First-principles data

InScS2 [R-3m]; PET-OMAD-S (machine-learned potential); frequency of the lowest Γ-point optical mode (negative values denote imaginary frequencies): 51.43 cm⁻¹
KGeTaS5 [P-1]; DFT (r2SCAN); stiffness matrix element C24: 2.6 GPa; stiffness matrix element C25: -3.2 GPa; stiffness matrix element C26: 14.9 GPa; stiffness matrix element C34: 4.1 GPa; stiffness matrix element C35: -13.8 GPa; stiffness matrix element C36: -1.6 GPa
NpAc2Tl2S6 [C2/m]; r2SCAN+rVV10; conduction-band effective mass: 9.80 m₀
BaScO3 [Pm-3m]; DFT (r2SCAN); log-log slope of magnetic moment versus volume: 0.28; inverse volume compressibility: 126 GPa
In2CuAgTe4 [I-42m]; PET-OMat-S+D3(BJ) (machine-learned potential); formation enthalpy: -0.2 eV atom⁻¹
PbGe2O6 [P-31m]; r2SCAN+rVV10; V/N: 11 Å3/atom
Zn4Hg2S5Se [R3m], biaxial ε∥ = +2%, (0001) plane; DFT (r2SCAN); V/N: 23 Å3/atom
Co2Ru2MoNb [Cm], (001)-plane biaxial strain: -1.5%, cell clamped out of plane; DFT (PBEsol); density of states within about 0.4 eV of the Fermi energy: 1.013 states/eV per atom; energy difference ΔE with respect to the unstrained lattice: 13.05 meV per atom; average in-plane stress (tensile positive): -10.55 GPa
GaSe/TeO2 vdW heterojunction; r2SCAN+rVV10; E_bind: 13.5 meV/Å^2; vdW gap width: 3.18 Å; dipole-induced potential step at the interface: 0.0287 eV
Al3Au2Sr [C2/m]; DFT (r2SCAN); interband imaginary permittivity ε″ at 0.5 eV: 82; interband imaginary permittivity ε″ at 0.75 eV: 52; interband imaginary permittivity ε″ at 1 eV: 30; interband imaginary permittivity ε″ at 1.25 eV: 23; interband imaginary permittivity ε″ at 1.5 eV: 18; interband imaginary permittivity ε″ at 2 eV: 13
bismuth triselenide (Bi2Se3) [P-3m1]; DFT (LDA); V/N: 28 Å3/atom [experimental value: Bi2Se3 (R-3m): volume 28.38 Å³/atom (diffraction)]
Cs2BaPb4 [Cmcm]; DFT (r2SCAN); number of electrons in occupied 6p states per Pb atom: 2.9; DOS-weighted average of E − EF over occupied Pb 6p states: -1.83 eV